| Formula | Symmetry | Case | Theory | Result | measured |
|---|---|---|---|---|---|
| h-YInO$_3$ | - | lead-for-yttrium substitution (site 2 of 2), substituted fraction x = 1/6 | r2SCAN meta-GGA | a 6.306 Å; c-axis lattice parameter 12.37 Å; average bond length at the dopant site (7 nearest neighbors) 2.452 Å; volume change per atom 1.058 % | - |
| CrCoAl | I4mm | - | DFT (PBEsol) | a 2.639 Å; c-axis lattice parameter 9.894 Å; crystallographic density D$_x$ 6.647 g/cc; mean NN distance 2.421 Å; mean nearest-neighbour (NN) distance of aluminum for a coordination number of 12 2.573 Å | - |
| InGa6Sb7 | P1 | - | r2SCAN meta-GGA | a 6.192 Å; b 7.581 Å; c-axis lattice parameter 9.789 Å | - |
| Sr2PdGa10 | I4/mmm | - | r2SCAN meta-GGA | a 4.393 Å; c-axis lattice parameter 26.91 Å; crystallographic density D$_x$ 6.262 g/cc; mean NN distance 2.678 Å; separation of the closest pair of atoms 2.501 Å | - |
| LBO (LiB$_3$O$_5$) | - | - | optB86b-vdW | a 8.389 Å; b 7.376 Å; c-axis lattice parameter 5.210 Å | a = 8.478, b = 7.398, c = 5.22 Å (98 K, diffraction, on the paper's own axes) |
| monoclinic TlAsP$_2$S$_6$ | P2$_1$ | - | DFT (PBEsol) | a 6.422 Å; b 7.787 Å; c-axis lattice parameter 9.374 Å; crystallographic density D$_x$ 3.781 g/cc; mean NN distance 2.171 Å; cell angle beta (conventional cell) 91.27 deg | - |
| monoclinic BaCaCoN$_2$ | C2/m | - | r2SCAN meta-GGA | a 12.38 Å; b 4.952 Å; c-axis lattice parameter 8.270 Å; crystallographic density D$_x$ 4.581 g/cc; mean NN distance 2.120 Å; cell angle beta (conventional cell) 130.9 deg | - |
| CsVS2 | C2/c | - | DFT (PBEsol) | a 7.315 Å; b 12.26 Å; c-axis lattice parameter 5.538 Å; crystallographic density D$_x$ 3.567 g/cc; mean NN distance 2.554 Å; cell angle beta (conventional cell) 111.6 deg | - |
| tetragonal SrFe$_2$As$_2$ | I4/mmm | - | rVV10 | a 3.952 Å; c-axis lattice parameter 12.324 Å | a = 3.929, c = 12.317 Å |
| rock salt YbSe | - | - | revPBE+D3 | a 5.730 Å | a = 5.93 Å |
| monoclinic BaMg$_2$Si$_2$O$_7$ | C2/c | (001) in-plane biaxial strain of +3% | r2SCAN meta-GGA | a 7.461 Å; b 13.07 Å; c-axis lattice parameter 13.45 Å; crystallographic density D$_x$ 3.587 g/cc; mean NN distance 1.769 Å; shortest center-to-vertex distance in the Mg coordination polyhedron 1.960 Å | BaMg2Si2O7 (C2/c): a = 7.241, b = 12.71, c = 13.75 Å (295 K, powder XRD, on the paper's own axes) |
| triclinic Ge$_6$STe$_5$ | P1 | - | r2SCAN meta-GGA | a 4.123 Å; b 7.815 Å; c-axis lattice parameter 10.86 Å | - |
| ZrSe3 | P21/m | - | HSE06+D3 | a 5.401 Å; b 3.748 Å; c-axis lattice parameter 9.634 Å; crystallographic density D$_x$ 5.634 g/cc; mean NN distance 2.528 Å; cell angle beta (conventional cell) 97.28 deg | a = 5.411, b = 3.749, c = 9.44 Å (on the paper's own axes) |
| C14 CaMg$_2$ | - | - | DFT (PBEsol) | a 6.196 Å; c-axis lattice parameter 9.950 Å | a = 6.22, c = 10.1 Å (MgZn2 type (C14)) |
| monoclinic Ta$_{16}$AlGa | C2/m | under 7.5 GPa pressure | r2SCAN meta-GGA | a 10.18 Å; b 9.563 Å; c-axis lattice parameter 6.741 Å; crystallographic density D$_x$ 16.05 g/cc; mean NN distance 2.796 Å; shortest center-to-vertex distance in the Al coordination polyhedron 2.797 Å | - |
| orthorhombic In$_4$AlP$_3$Sb$_2$ | Imm2 | under 8 GPa pressure | HSE06 hybrid DFT | a 4.139 Å; b 4.168 Å; c-axis lattice parameter 29.21 Å; crystallographic density D$_x$ 5.422 g/cc; mean NN distance 2.509 Å; shortest center-to-vertex distance in the P coordination polyhedron 2.366 Å | - |